DFT results

According to DFT (LDA), monoclinic RbAsS2 (space group Cc, #9) has a volume of 29.0 Å³/atom.

Experimentally, SnO2 (P42/mnm) has a volume of 11.92 Å³/atom (diffraction). According to TPSS, orthorhombic SnO2 (space group Pbca, #61) has a volume of 13.1 Å³/atom.

According to DFT (r2SCAN), monoclinic Sc5SiTe5 (space group C2/m, #12) has a volume of 26.5 Å³/atom.

At the GFN1-xTB (tight binding) level, trigonal WZrS2Se2 (space group P3m1, #156) (remark: doubtful: it relaxed to a cell whose proportions differ from the given one's by over 8%) shows a volume of 20.0 Å³/atom.